Computed values

Calculations on monoclinic HfZn<sub>2</sub>O<sub>4</sub> in #12 (biaxial ε<sub>∥</sub> = +1%, (010) plane) with HSE yield a calculated minimum vertical band gap of 4.487 eV, a total energy per atom referenced to zero strain of 2.149 meV atom⁻¹ and a direction-averaged in-plane stress σ<sub>ip</sub> (positive for tension) of 2.663 GPa. Calculations on tetragonal Al<sub>2</sub>CuSbSe<sub>2</sub> in #119 with M06-2X yield a calculated minimum vertical band gap of 3.387 eV. With HISS, we obtain for the (100) surface of BaPb2F5I in P4/nmm (6.0 Å film) a calculated minimum vertical band gap of 4.767 eV. With HSE, we obtain for beta-trisilicon tetranitride ([0001], [1-100] shear strain component = +2.25%) a calculated minimum vertical band gap of 6.025 eV. In experiments on unstrained Si3N4 (cubic spinel, Fd-3m), the band gap is 4.8 eV (powder, soft X-ray absorption and emission spectroscopy).